Calculated properties

Ga2Mg8Sn (space group C2/m, #12) | r2SCAN | shear modulus μ: 20.3 GPa | tensile modulus: 52.9 GPa | Poisson's ratio ν: 0.30 | theoretical density: 3.21 g/cm³ | bulk modulus under hydrostatic loading: 43.3 GPa | Ranganathan–Ostoja-Starzewski anisotropy index: 0.95
δ-CW | vdW-DF2 | second-order elastic constant C33: 835 GPa | second-order elastic constant C44: 251 GPa | second-order elastic constant C66: 209 GPa; vs experimental value: C33 972 GPa (single crystal, ultrasonic pulse-echo), C44 328 GPa (single crystal, ultrasonic pulse-echo)
AgCuFeO4 (space group C2/m) | r²SCAN+U | ΔE to next VB (same spin): 0.21 eV
B6Nb2TaTi2 (space group Cmmm, #65) | r2SCAN | elastic stiffness constant C44: 228 GPa | elastic stiffness constant C55: 265 GPa | elastic stiffness constant C66: 215 GPa
CuGaTe4Zn2 (space group I-42m, #121), +0.8% biaxial strain parallel to (100) | HSE06 | volume: 28.5 Å3/atom
Sc2Se (space group P63mc) | r2SCAN (remark: without LO-TO splitting) | highest phonon wavenumber at q = 0 (without LO–TO splitting): 237 cm-1
tetragonal NbIr(101)/monoclinic HgCdO2(11-1) interface | r²SCAN+rVV10 with HSE06 band edges (remark: this method failed a lab check: a barrier's change between two metals on one substrate) | n-type Schottky barrier height: 0.0357 eV | p-type Schottky barrier height: 1.81 eV
Co6HfSn (space group P4/mmm, #123) | PET-OMat-S (machine-learned potential) | Voigt–Reuss–Hill shear modulus: 54.14 GPa | Hill-averaged Young's modulus: 144.9 GPa | second-order elastic constant C11: 175.4 GPa | second-order elastic constant C12: 132.8 GPa | second-order elastic constant C13: 134.5 GPa | second-order elastic constant C33: 190.3 GPa
C11b Al2Fe | r2SCAN | vibrational Helmholtz free energy at 50 K: 54 meV atom⁻¹ | vibrational Helmholtz free energy at 100 K: 53 meV atom⁻¹ | vibrational Helmholtz free energy at 200 K: 45 meV atom⁻¹ | vibrational Helmholtz free energy at 298 K: 29 meV atom⁻¹ | vibrational Helmholtz free energy at 600 K: -61 meV atom⁻¹ | vibrational Helmholtz free energy at 1000 K: -237 meV atom⁻¹
Ge3HgPb2Te6 (space group C2/m, #12) | TASK | computed band gap Eg: 0.00 eV
DyO4V (space group I41/amd, #141) | r²SCAN+rVV10 | formation energy from the elements: -3.36 eV atom⁻¹
CuMgPdSr (space group R3m, #160) | r2SCAN | palladium 4d occupation number per atom: 9.7 | EF-referenced center of mass of the occupied Pd 4d partial DOS: -2.98 eV | copper 3d occupation number per atom: 9.9 | EF-referenced center of mass of the occupied Cu 3d partial DOS: -2.79 eV
Ca2SrWO6 (space group C2/m) | r²SCAN+D3(BJ) | average electron effective mass: 1.13 m_0
hexagonal GeO2, uniaxial [1-100] strain of +0.8% | HSE06 | computed band gap Eg: 5.47 eV; vs experimental value: unstrained GeO2 (hexagonal, quartz type, P3121): band gap 6.6 eV
AsCuGa2Se2 (space group I-4m2, #119) | r²SCAN with spin–orbit coupling (remark: The undoped crystal's own electrons and holes change the coefficient by 10 μV/K or more up to 10¹⁸ per cm³ at 300 K, up to 10¹⁹ at 600 K and up to 10²⁰ at 900 K, and the second set's often at heavier doping and lower temperature too. Those values, of which some even have their sign reversed, hang on the gap, and on giving electrons and holes the same relaxation time. r2SCAN usually makes a gap too narrow. HSE06 gives these bands a gap of 0.82 eV) | carrier concentration n = p in the undoped material at 300 K: 9.5e+16 cm^-3 | carrier concentration n = p in the undoped material at 600 K: 1.7e+18 cm^-3 | carrier concentration n = p in the undoped material at 900 K: 6.7e+18 cm^-3
MnNi5 (space group Amm2) | r2SCAN | bulk modulus B0: 190 GPa
Ir6NbTa (space group P4/mmm, #123) | r2SCAN | total DOS at the Fermi energy calculated with SOC: 0.29 per eV per atom | cohesion energy calculated with SO coupling: 7.23 eV atom⁻¹
NaBC6H3F5 (space group P21, #4), conduction electrons | r²SCAN with spin–orbit coupling | thermoelectric power at 900 K and a carrier density of 1e+18 cm⁻³: -586 uV/K | thermoelectric power at 900 K and a carrier density of 1e+19 cm⁻³: -388 uV/K | thermoelectric power at 900 K and a carrier density of 1e+20 cm⁻³: -196 uV/K
B2Ga3Ru4 (space group P4/mmm, #123) | r2SCAN | imaginary part of the interband dielectric function at 3 eV: 15 | imaginary part of the interband dielectric function at 5 eV: 11
Ba2BiCoO5 (space group Cmc21, #36) | r²SCAN+U | principal EFG component Vzz at the Bi site: -64.5 ×10²¹ V/m² | EFG asymmetry (Bi): 0.20 | absolute value of the nuclear quadrupole coupling constant of bismuth: 659 MHz | highest Bi NQR frequency: 109 MHz | principal EFG component Vzz at the Co site: -7.31 ×10²¹ V/m² | EFG asymmetry (Co): 0.65
Cs2Ni3S4 (space group P63/mmc, #194), conduction electrons | r²SCAN with spin–orbit coupling (remark: The undoped crystal's own electrons and holes change the coefficient by 10 μV/K or more up to 10¹⁸ per cm³ at 900 K, and the second set's often at heavier doping and lower temperature too. Those values hang on the gap, and on giving electrons and holes the same relaxation time. r2SCAN usually makes a gap too narrow) | thermoelectric power at 300 K and a carrier density of 1e+18 cm⁻³: -696 uV/K | thermoelectric power at 300 K and a carrier density of 1e+19 cm⁻³: -497 uV/K | thermoelectric power at 300 K and a carrier density of 1e+20 cm⁻³: -300 uV/K | thermoelectric power at 300 K and a carrier density of 1e+21 cm⁻³: -110 uV/K
ThCr2Si2-type Co2ScSi2 | r2SCAN | Drude plasma frequency: 4.1 eV | rms Fermi velocity √⟨v_F²⟩: 0.47 ×10⁶ m/s | density of states at the Fermi level for both spins: 0.40 per eV per atom | dimensionless electron–phonon coupling (EPC) strength λ: 0.20 | electron–phonon transport coupling constant λtr: 0.22 | energy below which phonons contribute 50% of the transport coupling constant λtr: 24 meV
O6RhSr2Ta (space group Fm-3m, #225) | r²SCAN with spin–orbit coupling | valence-band spin splitting: 0.00 meV | spin-splitting coefficient αVB: 0.00 eV Å | conduction-electron spin splitting: 0.00 meV | conduction-band spin-splitting coefficient α: 0.00 eV Å
Al5BaSc4 (space group P4/mmm, #123) | r2SCAN | computed band gap Eg: 0.00 eV
Nd3O7Ta (space group Cmcm, #63) | r2SCAN (remark: 4f levels left out) | hull distance: 7 meV atom⁻¹ | theoretical density: 7.53 g/cm³ | SOC-corrected formation energy: -3.568 eV atom⁻¹
GeSi5 (space group C2/m) | r2SCAN | lowest q = 0 optical phonon frequency ν_opt (minus sign if imaginary): 92.03 cm-1
Ba2Zn4AlGaIn2 (space group Amm2) | r2SCAN (remark: without LO-TO splitting) | highest phonon wavenumber at q = 0 (without LO–TO splitting): 215 cm-1
Ge23Se (space group P1), close pair | PBEsol (remark: doubtful: the cells may differ in a second way, such as a distortion that only some of them made, so their differences needn't come from the stated change) | pair interaction energy (negative = attractive): -0.560 eV
In2MgS4 (space group R-3m, #166) | HSE06 | computed band gap Eg: 2.03 eV
In3N4Y (space group Cmc21, #36) | r2SCAN | volume: 16.2 Å3/atom
Sr3Ca5 (space group R-3m) | r2SCAN | Drude plasma energy ħΩ_p: 2.16 eV | square root of the mean-square Fermi velocity: 3.56 ×10⁵ m/s | ρλ: 41.9 ×10⁻¹⁶ Ω m² | lowest Drude plasma frequency: 2.01 eV | plasma frequency along the direction where it is highest: 2.23 eV | ρ0λ along the best axis: 38.8 ×10⁻¹⁶ Ω m²
LuRbS3Zn (space group Cmcm, #63) | r²SCAN+rVV10 | effective electron mass in the a direction: 0.28 m_0 | effective mass of electrons along the crystallographic c axis: 1.3 m_0 | me*[010]: 1.4 m_0